At the r²SCAN+D3(BJ) level, Se_{S} (site 1 of 4) in monoclinic ordered W0.5Mo0.5S2 in Cm (1 in 24) shows a lattice constant a of 12.52 Å, a lattice constant b of 3.177 Å, a lattice constant c of 5.502 Å, a mean distance from the doped site to its 3 nearest neighbours of 2.524 Å and a change in volume per atom of 0.690 %.
In experiments on FeIr3 (chengdeite, Pm-3m), the density is 19.3 g/cm³ (X-ray density). According to GGA-PBEsol, FeIr3 in P4/mmm has a lattice constant a of 3.769 Å, a lattice constant c of 3.763 Å, a density of 19.65 g/cm³, a mean distance to the nearest neighbour of 2.663 Å, a shortest distance from Ir to its first shell of neighbours of 2.663 Å and a longest distance from Ir to its first shell of neighbours of 2.665 Å.
In experiments on SnZnCu2S4 (I-4), a = 5.434, c = 10.85 Å (293 K, diffraction) and the density is 4.56 g/cm³ (kesterite). At the r²SCAN level, kesterite SnZnCu2S4 shows a lattice constant a of 5.414 Å, a lattice constant c of 10.82 Å, a density of 4.601 g/cm³, a mean distance to the nearest neighbour of 2.322 Å, a shortest distance from Cu to its first shell of neighbours of 2.299 Å and a longest distance from Cu to its first shell of neighbours of 2.302 Å.
As measured, ThSi2 (P6/mmm) has a = 4.136, c = 4.126 Å (X-ray diffraction). At the B3LYP level, hexagonal ThSi2 in P6/mmm shows a lattice constant a of 4.164 Å and a lattice constant c of 4.221 Å.
When Mo2Hf (Fd-3m) is measured, a = 7.56 Å (C15 Cu2Mg type). According to r²SCANh, C15 Mo2Hf has a lattice constant a of 7.534 Å.
According to r²SCAN, tetragonal V8N in P4_2/mnm has a lattice constant a of 8.675 Å, a lattice constant c of 2.962 Å, a density of 6.281 g/cm³, a mean distance to the nearest neighbour of 2.196 Å and a shortest distance between two atoms of 1.927 Å.
According to r²SCAN, trigonal GaIn2Te3 in P-3m1 (-1% biaxial strain in the (0001) plane) has a lattice constant a of 4.278 Å, a lattice constant c of 10.74 Å, a density of 6.657 g/cm³, a mean distance to the nearest neighbour of 3.036 Å, a shortest distance from In to its first shell of neighbours of 3.043 Å and a longest distance from In to its first shell of neighbours of 3.097 Å.
At the r²SCAN level, monoclinic AgAsO3 in C2/m shows a lattice constant a of 5.005 Å, a lattice constant b of 8.451 Å, a lattice constant c of 6.237 Å, a density of 6.282 g/cm³, a mean distance to the nearest neighbour of 1.936 Å and a β of the conventional cell of 112.3 °.
According to HSE, monoclinic EuKGeS4 in P2_1 has a lattice constant a of 6.627 Å, a lattice constant b of 6.751 Å, a lattice constant c of 8.717 Å and a cell angle β of 106.88 degrees.
Measurements on IrNb3 (Pm-3n) find a = 5.135 Å (A15) and a density of 11.52 g/cm³. According to r²SCAN, A15 IrNb3 has a lattice constant a of 5.147 Å, a density of 11.47 g/cm³ and a mean distance to the nearest neighbour of 2.649 Å.
In the lab, Bi2Ca (Cmcm) shows a = 4.696, b = 17.081, c = 4.611 Å (orthorhombic ZrSi2 type, 300 K, powder XRD, on the paper's own axes). At the r²SCAN0 level, orthorhombic Bi2Ca in Cmcm shows a lattice constant a of 4.751 Å, a lattice constant b of 17.323 Å and a lattice constant c of 4.507 Å.
According to r²SCAN, Te_{S} (next to 1 Cu, 1 Mn and 2 Zr) in orthorhombic ZrMnCuS4 in Imma (1 in 16) has a lattice constant a of 7.335 Å, a lattice constant b of 7.359 Å, a lattice constant c of 10.23 Å, a mean distance from the doped site to its 4 nearest neighbours of 2.758 Å and a change in volume per atom of 2.667 %.
Experiment gives AlSmO3 (Pnma) a = 5.29, b = 7.474, c = 5.291 Å (diffraction, on the paper's own axes). According to PBE+D3, orthorhombic AlSmO3 in Pnma has a lattice constant a of 5.310 Å, a lattice constant b of 7.488 Å and a lattice constant c of 5.290 Å.
According to HSE, Co_{Ag} in trigonal AlAgS2 in P3m1 (11.1% Co) has a lattice constant a of 3.516 Å, a lattice constant c of 6.810 Å, a mean distance from the doped site to its 4 nearest neighbours of 2.508 Å and a change in volume per atom of -0.879 %.
According to r²SCAN, PtB in R-3m has a lattice constant a of 3.076 Å and a lattice constant c of 17.03 Å.
At the r²SCAN level, tetragonal CoPt4 in I4/m shows a lattice constant a of 6.141 Å, a lattice constant c of 3.899 Å, a density of 18.96 g/cm³, a mean distance to the nearest neighbour of 2.720 Å and a mean distance from Co to its 12 nearest neighbours of 2.743 Å.